alpha-Fe2SiO4: theory against experiment

Formation energy: calculated: DFT (LDA) -1.818 eV/atom; DFT-r2SCAN -2.009 eV/atom; optB88-vdW -1.855 eV/atom; RPBE -1.536 eV/atom; r2SCAN+U -2.203 eV/atom; B3LYP -2.231 eV/atom; PBE0 -2.169 eV/atom; DFT-PBE -1.642 eV/atom; DFT-HSE06 -2.173 eV/atom; HSEsol -2.199 eV/atom; r2SCAN+D4 -2.06 eV/atom; DFT-PBEsol -1.664 eV/atom; rev-vdW-DF2 -1.767 eV/atom; revPBE -1.535 eV/atom | expt.: -1479.9 kJ/mol, or -2.1912 eV/atom (formation enthalpy, fayalite, 298 K)
Volume: calculated: LAK 11.17 Å³/atom; DFT (LDA) 9.86 Å³/atom; r2SCAN+D4 10.75 Å³/atom; RPBE 11.42 Å³/atom; PBE+U 11.42 Å³/atom; BLYP 11.42 Å³/atom; AM05 10.35 Å³/atom; vdW-DF-cx 10.51 Å³/atom; DFT-HSE06 10.99 Å³/atom; MS2 9.4 Å³/atom; DFT-PBEsol 10.33 Å³/atom; r2SCAN+rVV10 10.73 Å³/atom; PBE0 10.98 Å³/atom; DFT-PBE 10.96 Å³/atom | expt.: 10.96 Å³/atom (296 K, diffraction); 10.78 Å³/atom (296 K, diffraction); 10.91 Å³/atom (77 K, diffraction); 10.98 Å³/atom (diffraction)
Young's modulus: calculated: HSEsol 142 GPa; r2SCAN+D4 133 GPa; MS2 243 GPa; r2SCAN+rVV10 132 GPa; r2SCANh 133 GPa; DFT (LDA) 154 GPa; PBE0 123 GPa; DFT-HSE06 121 GPa; DFT-r2SCAN 128 GPa; PBE+U 87.8 GPa; r2SCAN0 143 GPa; r2SCAN+U 124 GPa | expt.: 141 GPa (296 K, from the bulk modulus and Poisson's ratio measured by Chung)
Néel temperature: calculated: r2SCAN+U 37 K | expt.: 65 K (fayalite, single crystal, approximate value, synthetic crystal); 66 K (fayalite); 65.1 K (fayalite, single crystal, neutron diffraction); 64.9 K (olivine, heat capacity)
Highest zone-center phonon (calculated without LO-TO splitting): calculated: r2SCAN+U 947 cm⁻¹ | expt.: 947 cm⁻¹ (293 K, polarized Raman spectroscopy)
Electronic dielectric constant: calculated: r2SCAN+U shifted to the HSE06 gap 3.35; r2SCAN+U and HSE06 3.41; DFT-HSE06 3.41 | expt.: 3.35 (along a, 295 K, oscillator fit to polarized infrared reflectance); 3.55 (along c, 295 K, oscillator fit to polarized infrared reflectance)